Formula, Symmetry, System, Functional, Remark, Result, measured
Ca8Pt2Si, "Cm, No. 8", -, r2SCAN, -, N(E_F) 0.47 per eV per atom, -
Y6PtTe3S2, C2/m, -, r²SCAN+rVV10, -, cell volume per atom 25.8 Å³ per atom, -
ZnAl2S4, "Fd-3m, No. 227", -, rev-vdW-DF2, -, cell volume per atom 18.1 Å³ per atom, volume = 17.88 Å³/atom (diffraction)
Y3CoC4, Immm, -, r2SCAN, -, net magnetic moment μ 0.00 μB/atom, -
Sr3CaPtO6, "R-3c, No. 167", -, r2SCAN, -, hole effective mass in the ab plane 2.8 m_e; m_h* along c 1.4 m_e, -
TiW, P4/nmm, -, rSCAN, -, DOS near E_F (about ±0.2 eV) 1.341 states/eV per atom; mean Fermi speed 3.294 10⁵ m/s, -
AuCu7Sn8, P2/m, "In substituting for Sn (site 3 of 3), 1 in 16", r²SCAN+D3(BJ)+SOC, -, DOS near E_F (about ±0.4 eV) 0.309 states/eV per atom, -
WMo2Te2Se2S2, "P3m1, No. 156", -, r²SCAN+rVV10, -, K 34.0 GPa, -
C-type Dy2O3, -, substitutional As on the O site (AsO), r²SCAN with HSE06 band edges, further charges may be stable; 4f levels left out, transition level (3+/1+) above E_v 2.00 eV; transition level (3+/1+) below E_c 3.49 eV; transition level (1+/1-) above E_v 3.38 eV; transition level (1+/1-) below E_c 2.10 eV, -
AuAsS, "Pca2_1, No. 29", -, r²SCAN + SOC, "The undoped crystal's own electrons and holes change the coefficient by 10 μV/K or more up to 10¹⁸ per cm³ at 600 K and up to 10¹⁹ at 900 K, and the second set's often at heavier doping and lower temperature too. Those values hang on the gap, and on giving electrons and holes the same relaxation time. r2SCAN usually makes a gap too narrow. HSE06 gives these bands a gap of 0.84 eV", intrinsic Seebeck coefficient at 300 K -116 uV/K; intrinsic Seebeck coefficient at 600 K -31 uV/K; intrinsic Seebeck coefficient at 900 K -1 uV/K, -
VFeRuAl, "F-43m, No. 216", -, r²SCAN + SOC, "The undoped crystal's own electrons and holes change the coefficient by 10 μV/K or more up to 10²⁰ per cm³ at 300 K, up to 10²¹ at 600 K and up to 10²¹ at 900 K, and the second set's often at heavier doping and lower temperature too. Those values, of which some even have their sign reversed, hang on the overlap, and on giving electrons and holes the same relaxation time. HSE06 gives these bands a gap of 0.71 eV", intrinsic Seebeck coefficient at 300 K -3 uV/K; intrinsic Seebeck coefficient at 600 K -8 uV/K; intrinsic Seebeck coefficient at 900 K -6 uV/K, -
Ag2CuBrCl2, "Cmc2_1, No. 36", -, r²SCAN+rVV10, -, electron mass parallel to the b-axis 0.42 m_e; electron m* (∥ a) 0.44 m_e; electron effective mass along c 0.58 m_e, -
Mg2TiRh2, "Cmmm, No. 65", -, r2SCAN, elastically unstable, elastic stiffness constant C11 214 GPa; elastic stiffness constant C12 48.2 GPa; elastic stiffness constant C13 25.2 GPa; elastic stiffness constant C22 97.5 GPa; elastic stiffness constant C23 39.6 GPa; elastic stiffness constant C33 212 GPa, -
Pb3CdS4, Imm2, "In substituting for Pb (5-fold site), 1 in 9", rVV10, "doubtful: the moment doesn't fit the electron count, so bands are partly filled on this k-mesh", net spin magnetic moment per cell 0.706 Bohr magnetons; maximum spin magnetic moment on a single atom 0.138 Bohr magnetons, -
Nb3V, "Cmcm, No. 63", -, r2SCAN, -, Drude plasma energy ħΩ_p 4.72 eV; rms band velocity at the Fermi level 3.68 ×10⁵ m/s; ρ_0λ product 8.89 ×10⁻¹⁶ Ω m²; minimum plasma energy ħω_p 3.91 eV; largest principal plasma frequency 5.78 eV; ρλ product along the best axis 5.73 ×10⁻¹⁶ Ω m², -
zinc-blende GaAs, "F-43m, No. 216", S-H pair (S_As–H_i), HSE06, -, transition level (2+/0) above E_v 0.31 eV; transition level (2+/0) below E_c 1.04 eV, -